Calculated properties

We ran r2SCAN+rVV10 on Sc7NCl12 in R-3 (remark: the magnetic order is undecided) and found that its maximum local magnetic moment is 0.26 μB, its saturation magnetisation μ_0M_s is 0.00 T, its unsigned degree of spin polarisation at EF is 56 % and its energy change from FM to the most stable non-FM ordering is 2.5 meV per magnetic atom.
When RbLiMoO4 in Pc is calculated with r2SCAN, static, by perturbation theory, the static powder SHG coefficient is 1.16 pm/V and the zero-frequency NLO coefficient d for co-polarized fields, maximized over direction is 1.62 pm/V.
When GaInScN3 in P3m1, trigonal (+1.5% biaxial strain in the (0001) plane) is calculated with DFT (PBEsol) (remark: doubtful), the mean in-plane stress σ∥ (positive = tensile) is 6.662 GPa.
We ran r2SCAN meta-GGA on TiGeSb in P4/nmm, tetragonal and found that its volume is 19 A^3/atom. Experiment gives it a volume of 18.76 Å³/atom (295 K, diffraction).
We ran DFT (PBE) on In3NAs2 in I-4m2, tetragonal and found that its volume is 24 A^3/atom.
We ran LDA (VWN) on Mn2Ir3Au3 in P-4m2 and found that its calculated band gap is 0.0 eV.
When Mn2Fr9O2F9 in Imm2, orthorhombic is calculated with r2SCAN+U, the volume is 24 A^3/atom.
We ran r2SCAN meta-GGA on WO3 (tungsten(VI) oxide) in P6_3/m, hexagonal and found that its volume is 15 A^3/atom. Experimentally, WO3 (P21/c) has a volume of 13.22 Å³/atom (diffraction).
We ran Boltzmann equation in PET-MAD, on a structure that the potential relaxed and DFT didn't on PtK2Se2 in Immm, orthorhombic (temperature: 300) and found that its average κL at 300 K (MLIP, BTE) is 2.99 W/m-K, its largest principal value of the lattice thermal conductivity tensor at 300 K (machine learning interatomic potential, phonon BTE) is 6.25 W/m-K, its lowest principal lattice thermal conductivity (LTC) at 300 K from a phonon BTE calculation with a machine learning potential (MLP) is 1.25 W/m-K, its anisotropy factor κ_lat(max)/κ_lat(min) at T = 300 K from the BTE with MLIP force constants is 5.01, its κL,avg (300 K, isotopically pure, BTE, MLIP) is 3.02 W/m-K and its average phonon linewidth as a percentage of frequency at 300 K from a BTE calculation with a machine learning potential (MLP) is 2.5 %.
When Al3SrBa2Si3H3 in R3, rhombohedral is calculated with optB88-vdW (remark: doubtful: it includes the strain energy of another functional's geometry), the formation energy is -0.5 eV atom⁻¹.
When a nanosheet of ordered In0.5Ga0.5S in P3m1, trigonal (1 layer) is calculated with r2SCAN meta-GGA (remark: doubtful), the surface IP is 6.8 eV.
We ran r2SCAN meta-GGA on SrP2N4 in C2 and found that its net spin moment is 0.0 μB/atom.